Computed values

Ba3LaNb2O9 in P-3m1 was studied in r2SCAN, where its Curie–Weiss θ equals 17 K. AuTi₅Zn₆ in Immm, orthorhombic was studied in r2SCAN, where its Curie–Weiss θ equals 172 K. Within r2SCAN+rVV10, MnRb₂Se₄Si in Fddd, orthorhombic is found to have a Curie–Weiss θ of -48 K. TlGdMnSe3 in Cmcm was studied in r2SCAN, where its Curie–Weiss θ equals -160 K. Co₂GaIn₂Sc₅ in P4/mbm, tetragonal was studied in r2SCAN, where its Curie–Weiss θ equals 269 K. Within r2SCAN, LaMnO₆RuSr in Pc, monoclinic is found to have a Curie–Weiss θ of -470 K. Within r2SCAN+U, Ga₂Mn₃O₈ in C2/m, monoclinic is found to have a Curie–Weiss θ of 3.1 K. GeHf₂V₃ in P6₃/mmc, hexagonal was studied in r2SCAN, where its Curie–Weiss θ equals -419 K. Within r2SCAN+U+rVV10, Cl₈Mn₂PbSr in I4̄m2, tetragonal is found to have a Curie–Weiss θ of -6.8 K. Within r2SCAN+U, Sr2MnNbO6 in C2/m is found to have a Curie–Weiss θ of -52 K. Within r2SCAN+U, trirutile iron(II) tantalate is found to have a Curie–Weiss θ of -5.8 K. Experiment gives it a Curie-Weiss temperature of -8.3 K (roughly, from the magnetic susceptibility, on a single crystal). silver dichloride in C2/m, monoclinic was studied in r2SCAN+rVV10, where its Curie–Weiss θ equals -97 K.